Simulation summary

r2SCAN meta-GGA predicts that rhombohedral Rb2SiTe3O12 (space group R-3m) has a calculated least direct gap of 1.85 eV and a calculated band gap with spin-orbit coupling of 1.72 eV.
HSE06 hybrid DFT gives monoclinic Ce3Th2O9 (space group Cm) a calculated least direct gap of 0.26 eV.
HSE06 hybrid DFT gives cubic Na3NbSe4 (space group P-43m) a calculated least direct gap of 3.42 eV and a calculated band gap with spin-orbit coupling of 3.21 eV.
HSE06 hybrid DFT gives orthorhombic LuB3O6 (space group Ibam) a calculated least direct gap of 7.22 eV.
GW (G0W0 from r2SCAN) gives trigonal HfP2O6F2 (space group P-3m1) a calculated least direct gap of 8.43 eV, a quasiparticle weight at valence top of 0.80, a quasiparticle weight at conduction bottom of 0.84, a calculated band gap with spin-orbit coupling of 8.40 eV and a calculated least direct gap with spin-orbit coupling of 8.40 eV.
HSE06 hybrid DFT gives rhombohedral Ba2PrSbO6 (space group R-3) (remark: 4f levels left out) a calculated least direct gap of 5.81 eV.
r2SCAN meta-GGA gives monoclinic RbAcPd2H6 (space group C2/c) a calculated least direct gap of 1.30 eV and a calculated band gap with spin-orbit coupling of 1.19 eV.
HSE06 hybrid DFT gives Th(AsO4)F (space group C2/m) a calculated least direct gap of 6.50 eV, a calculated band gap with spin-orbit coupling of 6.50 eV and a calculated least direct gap with spin-orbit coupling of 6.50 eV.
r2SCAN meta-GGA predicts that cubic Rb2LiRuF6 (space group Fm-3m) has a calculated least direct gap of 0.81 eV.
HSE06 hybrid DFT gives orthorhombic yttrium oxide fluoride (YOF) (space group Pbca) a calculated least direct gap of 6.63 eV and a calculated band gap with spin-orbit coupling of 6.63 eV. As measured, YOF (R-3m) has a band gap of 7.2 eV (powder).
HSE06 hybrid DFT gives monoclinic SnWF6 (space group C2/c) a calculated least direct gap of 2.07 eV.
HSE06 hybrid DFT predicts that monoclinic Ag2Sc2PuS6 (space group C2/m) has a calculated least direct gap of 1.56 eV.
HSE06 hybrid DFT gives tetragonal Rb2PdI4 (space group P4/mmm) a calculated least direct gap of 2.09 eV, a calculated band gap with spin-orbit coupling of 1.67 eV and a calculated least direct gap with spin-orbit coupling of 1.96 eV.
HSE06 hybrid DFT predicts that trigonal NaYMgGe2Se6 (space group P312) has a calculated least direct gap of 2.61 eV and a calculated band gap with spin-orbit coupling of 2.54 eV.
HSE06 hybrid DFT predicts that rhombohedral rhodium triiodide (RhI3) (space group R-3) has a calculated least direct gap of 2.14 eV, a calculated band gap with spin-orbit coupling of 1.57 eV and a calculated least direct gap with spin-orbit coupling of 1.73 eV. When RhI3 (C2/m) is measured, the optical gap is 1.2 eV (powder).
HSE06 hybrid DFT gives Hg4MnTe5 (space group I-4) a calculated least direct gap of 0.69 eV.
HSE06 hybrid DFT predicts that monoclinic (OF2)(SF6) (space group Cm) has a calculated least direct gap of 6.32 eV.
HSE06 hybrid DFT gives monoclinic Ba4Si4C3 (space group P2_1) a calculated least direct gap of 1.43 eV.
r2SCAN meta-GGA predicts that SrGaTcO5 (space group C2/c) has a calculated least direct gap of 0.06 eV.
HSE06 hybrid DFT predicts that orthorhombic Rb2Cu2HfTe4 (space group C222) has a calculated least direct gap of 2.31 eV, a calculated band gap with spin-orbit coupling of 1.93 eV and a calculated least direct gap with spin-orbit coupling of 2.27 eV.
r2SCANh gives monoclinic Sr2Ti6O11N2 (space group C2/m) a calculated least direct gap of 3.30 eV, a calculated band gap with spin-orbit coupling of 3.28 eV, a density of 4.28 g/cm³ and an energy above competing phases of 36 meV/atom.
HSE06 hybrid DFT gives tetragonal NdTeF (space group P4/nmm) (remark: 4f levels left out) a calculated least direct gap of 1.13 eV, a calculated band gap with spin-orbit coupling of 0.83 eV and a calculated least direct gap with spin-orbit coupling of 0.83 eV.
HSE06 hybrid DFT gives orthorhombic Rb2CrCl4F2 (space group Fmmm) a calculated least direct gap of 1.85 eV.
HSE06 hybrid DFT predicts that cubic LiRa2AtO6 (space group Fm-3m) has a calculated least direct gap of 2.35 eV, a calculated band gap with spin-orbit coupling of 2.39 eV and a calculated least direct gap with spin-orbit coupling of 2.39 eV.